Computed values

Rb2CuCl3 in I4/mmm
functional: MACE-MPA-0 (machine-learned potential)
volume per atom: 31.9 Å3/atom

Hf-Pd-Al compound Hf$_{6}$Pd$_{7}$Al$_{16}$ in Fm$\bar{3}$m
functional: r2SCAN+rVV10
volume per atom: 16.0 Å3/atom

GaAl$_{4}$PN$_{4}$ in P1
functional: DFT (PBEsol)
volume per atom: 12.2 Å3/atom

Ga$_{3}$Al$_{2}$N$_{2}$As$_{3}$ in Cm
functional: SevenNet-0 (machine-learned potential)
volume per atom: 18.0 Å3/atom

Mg-Hg-Rh-Ni compound Mg$_{2}$Hg$_{2}$RhNi in C2
functional: HSE06 hybrid DFT
volume per atom: 19.5 Å3/atom

A15 V3Si in Pm-3n, -1% uniaxial strain along [110]
functional: DFT-LDA
volume per atom: 12.2 Å3/atom
experiment: unstrained V3Si (Pm-3n): volume 13.30 Å³/atom (diffraction)

Al$_{0.891}$Ga$_{0.109}$As in F$\bar{4}$3m, disordered solid solution
functional: r2SCAN meta-GGA
volume per atom: 22.9 Å3/atom

Cu$_{6}$V$_{2}$S$_{4}$TeSe$_{3}$ in Cm
functional: SevenNet-0+D3(BJ) (machine-learned potential)
volume per atom: 20.0 Å3/atom